Calculated properties

We ran harmonic phonons (r²SCAN+U, with PBEsol+U's Born charges) on Fe6Ti4O15 (space group P-1) and found that its lattice vibrational entropy at 298 K from r²SCAN+U harmonic phonons is 440 J/(mol K).
We ran harmonic phonons (r²SCAN+U, with PBEsol+U's Born charges) on orthorhombic Ba3Mn7O10 (space group Cmcm) and found that its lattice vibrational entropy at 298 K from r²SCAN+U harmonic phonons is 516 J/(mol K), its r2SCAN+U harmonic constant-volume heat capacity at 298 K is 432 J/(mol K), its lowest phonon frequency at cell-doubling wave vectors (r2SCAN+U, negative if imaginary) is 10 1/cm, its ratio of upper to lower edge of the lowest phonon band gap (r2SCAN+U, 1 if no gap) is 1, its highest Γ-point phonon frequency without LO-TO splitting (r2SCAN+U) is 576 1/cm and its imaginary soft-mode frequency from r2SCAN with a Hubbard U correction (most negative value, 0 if none) is 0 1/cm.
We ran harmonic phonons (r²SCAN+U, with PBEsol+U's Born charges) on trigonal Ti2WO6 (space group P-31m) and found that its lattice vibrational entropy at 298 K from r²SCAN+U harmonic phonons is 153.0 J/(mol K), its r2SCAN+U harmonic constant-volume heat capacity at 298 K is 168.3 J/(mol K), its lowest phonon frequency at cell-doubling wave vectors (r2SCAN+U, negative if imaginary) is 72 1/cm, its ratio of upper to lower edge of the lowest phonon band gap (r2SCAN+U, 1 if no gap) is 1, its highest Γ-point phonon frequency without LO-TO splitting (r2SCAN+U) is 721 1/cm and its imaginary soft-mode frequency from r2SCAN with a Hubbard U correction (most negative value, 0 if none) is 0 1/cm.
We ran r²SCAN+U, harmonic on orthorhombic chromium dioxide (CrO2) (space group Pbcn) and found that its lattice vibrational entropy at 298 K from r²SCAN+U harmonic phonons is 41.1 J/(mol K), its lowest phonon frequency at cell-doubling wave vectors (r2SCAN+U, negative if imaginary) is 83 1/cm, its ratio of upper to lower edge of the lowest phonon band gap (r2SCAN+U, 1 if no gap) is 1.02, its highest Γ-point phonon frequency without LO-TO splitting (r2SCAN+U) is 646 1/cm, its imaginary soft-mode frequency from r2SCAN with a Hubbard U correction (most negative value, 0 if none) is 0 1/cm and its lowest ω_opt(Γ) (r2SCAN+U, < 0 if imaginary) is 155 1/cm. In the lab, CrO2 (P42/mnm) shows a standard entropy of 51 J/(mol K) (298 K) and a highest zone-centre phonon of 682 cm⁻¹ (polarized Raman spectroscopy).